DFT results

formula, symmetry, system, method, remark, γ [mJ/(mol K²)], experiment
tetragonal Mg₄Ta₂Ni₃Pd₃, P4/mmm, -, PBEsol+DMFT, -, 15.22, -
hexagonal Ti₄GeSiC₂, P-6m2, -, PBEsol+DMFT, -, 8.792, -
orthorhombic CoPdPt, Imm2, -, PBEsol+DMFT, -, 61.47, -
C11b NbSi₂, -, sheared by +4.5% between the [100] and [001] axes, PBEsol+DMFT, -, 2.301, unstrained NbSi2 (P6222): Sommerfeld coefficient = 3.45 mJ/(mol K²) (low-temperature specific heat)
tetragonal CsRu₂As₂, I4/mmm, -, PBEsol+DMFT, -, 9.740, -
tetragonal PtMn₈, I4/mmm, -, PBEsol+DMFT, -, 49.320, -
orthorhombic NiCr, Pmma, -, PBEsol+DMFT, -, 8.214, -
(10-10)-oriented hexagonal Mg₃RhAl₃Si₂ surface, P-62m, 11.6 Å thick layer, PBEsol+DMFT, -, 8.604, -
tetragonal Ni₄Ag₅, I4/mmm, with the lattice vectors of Ni₄Cu₅, PBEsol+DMFT, -, 26.163, -
tetragonal MoPtAl₂, P4/mmm, -3% (001) biaxial strain, PBEsol+DMFT, -, 10.176, -
MoAs2, Fd-3m, -, PBEsol+DMFT, -, 5.577, -
(100)-oriented orthorhombic Ni₂AuZn surface, Pmmn, 8.5 Å thick layer, PBEsol+DMFT, "doubtful: the cells may differ in a second way, such as a distortion that only some of them made, so their differences needn't come from the stated change", 20.152, -
tetragonal Hf₅CrCo₄, P4/mmm, -, PBEsol+DMFT, -, 65.46, -
tetragonal Hf₂Mo, P4/mmm, -, PBEsol+DMFT, -, 11.124, -
cubic MoP, Fm-3m, -, PBEsol+DMFT, -, 7.960, "MoP (P-6m2): Sommerfeld coefficient = 2.38 mJ/(mol K²) (from the heat capacity, on a single crystal)"
tetragonal Ru₂PtNiN, P4/mmm, at 10 gigapascals, PBEsol+DMFT, -, 17.750, -
orthorhombic RuAl₂, Pnma, -, PBEsol+DMFT, -, 3.783, -
WB, -, "thin film exposing the (100) face, t ≈ 10 Å, outermost W atoms replaced with Mo", PBEsol+DMFT, -, 2.478, -
ScMnSi, -, "thin film exposing the (100) face, roughly 8 angstroms thick, using the ordered phase's crystallographic axes, outermost manganese atoms replaced by vanadium", PBEsol+DMFT, -, 10.494, -
cubic HfPtNi₄, F-43m, -, PBEsol+DMFT, -, 20.232, -
Pt5Ni, Cmmm, -, PBEsol+DMFT, -, 30.390, -
CuTiP2, P4/nmm, on the lattice of CuZrP2, PBEsol+DMFT, -, 5.020, -
tetragonal Ni₆IrPt, P4/mmm, -, PBEsol+DMFT, -, 66.040, -
monoclinic YMn₃Ga₉, C2/m, uniaxial [001] strain of +1.5%, PBEsol+DMFT, -, 60.88, -
tetragonal AgIr₂Cu, P4/mmm, -, PBEsol+DMFT, -, 13.856, -
B2 CoAl, Pm-3m, +1% biaxial strain in the (111) plane, PBEsol+DMFT, -, 2.198, -
tetragonal MgScTi₄Co₆, I4/mmm, at 15 gigapascals, PBEsol+DMFT, -, 35.30, -
rhombohedral Ni₂PtAg₃Bi₆, R-3, +1% (0001) biaxial strain, PBEsol+DMFT, -, 12.82, -
Ir4NiSi2, R-3m, +4.5% biaxial strain in the (0001) plane, PBEsol+DMFT, -, 13.531, -
tetragonal Hf₃TiN₄, I4/mmm, -, PBEsol+DMFT, -, 7.456, -
Mn4IrPdNi2, Cmmm, at 10 GPa, PBEsol+DMFT, -, 86.40, -
SrCuO₂, -, "thin film exposing the (100) face, t ≈ 9 Å, outermost Cu atoms replaced with Zn", PBEsol+DMFT, -, 1.716, -